Computed values

| Compound | Symmetry | Case | Functional | Remark | Result | observed |
|---|---|---|---|---|---|---|
| MgFeSiO$_{4}$ olivine | - | - | r2SCAN+U | - | magnetic moment per atom 0.00 μB/atom | - |
| GeO$_{2}$ | I4$_{1}$/amd, no. 141 | - | DD-PBE0 | - | computed minimum direct band gap 5.825 eV | GeO2 (rutile, P42/mnm): band gap 4.68 eV (10 K, optical absorption) |
| AgSc(CO$_{3}$)$_{2}$ | R$\bar{3}$, no. 148 | (0001) slab | r2SCAN+rVV10 | - | surface energy γ 0.50 J/m² | - |
| Ba$_{2}$B$_{2}$O$_{5}$ | P$\bar{1}$, no. 2 | - | r2SCAN meta-GGA | - | frequency of the strongest IR mode 1346 cm-1; intensity of the strongest IR band 2713 km/mol; infrared intensity sum 6940 km/mol; highest longitudinal-optic (LO) polar mode frequency 1470 cm-1 | - |
| Sm$_{3}$GaO$_{6}$ | Cmc2$_{1}$, no. 36 | - | HSE06 hybrid DFT | 4f moments left out | magnetic moment per atom 0.00 μB/atom | - |
| C$_{9}$H$_{4}$CoN$_{2}$O$_{4}$ | P2$_{1}$/c, no. 14 | - | r2SCAN+rVV10 shifted to the HSE06 gap | - | refractive index at 589 nm at 15° to the c axis 1.69; b-axis refractive index at 589 nm 1.82; RI at 589 nm (vibration direction 48° from a) 2.02 | - |
| YCoNi | P-6m2 | - | r2SCAN meta-GGA | - | average Y Bader charge 1.68 e; average Co Bader charge -0.75 e; average Ni Bader charge -0.93 e | - |
| KLi$_{2}$IrH$_{6}$ | P$\bar{3}$m1, no. 164 | - | SevenNet-0 (machine-learned potential) | - | softest optical mode frequency at q = 0 (negative if unstable) -151.3 cm-1 | - |
| Sc4SiBr6 | Pbam | - | r2SCAN+rVV10 | - | Sc–Si nearest-neighbor distance 2.55 Å; Sc–Br nearest-neighbor distance 2.73 Å | - |
| MnRu5Ir6 | Cmmm | - | r2SCAN meta-GGA | - | ρλ figure of merit along the worst transport axis 12.4 ×10⁻¹⁶ Ω m² | - |
| BaLaAuTe$_{2}$S | Cmcm, no. 63 | - | r2SCAN with spin–orbit coupling | The undoped crystal's own electrons and holes change the coefficient by 10 μV/K or more up to 10¹⁸ per cm³ at 900 K, and the second set's often at heavier doping and lower temperature too. Those values hang on the gap, and on giving electrons and holes the same relaxation time. r2SCAN usually makes a gap too narrow | intrinsic Seebeck coefficient at 600 K with DOS scattering -93 μV K⁻¹; intrinsic Seebeck coefficient at 900 K with DOS scattering -128 μV K⁻¹ | - |
| C9H16N3O2P | P21 | - | r2SCAN+rVV10 | - | heat of formation -0.22 eV atom⁻¹ | - |